- Fe₇Mg₂O₁₂ in C2/c, monoclinic: r2SCAN+U shifted to the HSE06 gap calculated absorption threshold measured from the band-gap energy 0.16 eV, ideal solar conversion efficiency of a 0.5 micron thick PV cell without phonon-assisted absorption 21.2 %
- Fe₆Ga₆Ho in Immm, orthorhombic: r2SCAN meta-GGA ω_p 3.09 eV, √⟨v_F²⟩ 3.69 ×10⁵ m/s, electrical resistivity times electron MFP 22.7 ×10⁻¹⁶ Ω m², lowest Drude plasma frequency 2.51 eV, highest plasma frequency ω_p in any direction 3.91 eV, ρλ product along the best axis 17.0 ×10⁻¹⁶ Ω m²
- Co₃Sc₂Si in P6₃/mmc, hexagonal: r2SCAN meta-GGA vib. free energy (50 K) 39 meV/atom, vib. free energy (100 K) 37 meV/atom, vib. free energy (200 K) 24 meV/atom, vib. free energy (298 K) 1 meV/atom, vib. free energy (600 K) -112 meV/atom, vib. free energy (1000 K) -320 meV/atom
- CaO₄Y₂ in Pnma, orthorhombic: r2SCAN meta-GGA first-neighbor distance r(Y–O) 2.17 Å, first-neighbor distance r(Ca–O) 2.47 Å
- CaO₆Sr₂Te in Fm3̄m, cubic: r2SCAN meta-GGA formation energy -2.57 eV per atom
- Cu₃Ni in I4/mmm, tetragonal: r2SCAN meta-GGA spectral width of the hyperbolic regime 0.00 eV, avg. Im ε_inter for λ from 800 to 2500 nm 50
- Te₂V in C2/m, monoclinic: r2SCAN+rVV10 local magnetic moment on V 1.55 μB, local magnetic moment on Te -0.14 μB
- ErS₂ in P2₁/c, monoclinic, at 300 K: r2SCAN meta-GGA phonon frequency below which 50% of the heat is carried for a grain size of 100 nm 64 1/cm, phonon frequency below which 90% of the heat is carried for a grain size of 100 nm 169 1/cm
- B2AsSb in P-4m2, +3% shear strain between [100] and [001]: GGA-PBEsol lowest zone-center optical phonon frequency (negative if imaginary) 152.1 1/cm, average κ_L at 300 K 271.4 W/m-K, 300 K lattice thermal conductivity (LTC) transverse to the c axis 308.6 W/m-K, κ_L along the c axis at 300 K 197.0 W/m-K, isotopically pure lattice thermal conductivity κ_pure at 300 K, averaged over x, y and z 348.4 W/m-K
- Ca₂Cu₃O₅ in Cmmm, orthorhombic: HSE06 hybrid DFT largest absolute integrated magnetization in any Cu atomic sphere 0.67 μB
- GeLa₂Ru in P2₁/m, monoclinic: r2SCAN meta-GGA formation energy -0.58 eV per atom
- BaIn₂ in P6/mmm, hexagonal: PET-OMat-S (machine-learned potential) G_VRH 12.90 GPa, VRH Young's modulus 33.32 GPa, single-crystal elastic constant C11 58.30 GPa, single-crystal elastic constant C12 19.46 GPa, single-crystal elastic constant C13 23.28 GPa, single-crystal elastic constant C33 23.11 GPa
- Ba₂MoO₆Sc in I4/mmm, tetragonal: r2SCAN+U K/G 1.77, longitudinal sound velocity 6.71 km s⁻¹, shear-wave speed c_s 3.81 km s⁻¹, Debye velocity 4.24 km s⁻¹, Debye temperature T_D 526 K, glass limit of κ_lat 1.4 W/m-K
- Ca₂InSn in P2₁/m, monoclinic: r2SCAN meta-GGA small-sphere absorption in water over the 400–700 nm range 15 μm²/μm³, small-sphere absorption in water over the 700–1350 nm range 5.5 μm²/μm³
- scheelite-type CaMoO₄, -1% uniaxial strain along [001]: MACE-MPA-0 (machine-learned potential) volume 13.7 Å³/atom; vs experiment: unstrained CaMoO4 (I41/a): volume 12.99 Å³/atom (298 K, diffraction)
- Fe₁₅O₁₆ in P1, triclinic: r2SCAN+U volume 10.5 Å³/atom